formula, symmetry, measured, theory, average plasma frequency [eV]
Ti₄CN₃, "R3̄m, #166", -, "r2SCAN, from the Fermi surface", 6.22
1T-IrTe₂, -, "plasma energy 4.84 eV (roughly, in the basal plane, at 300 K, by optical reflectance, on a single crystal)", "r2SCAN+D4, from the Fermi surface", 4.99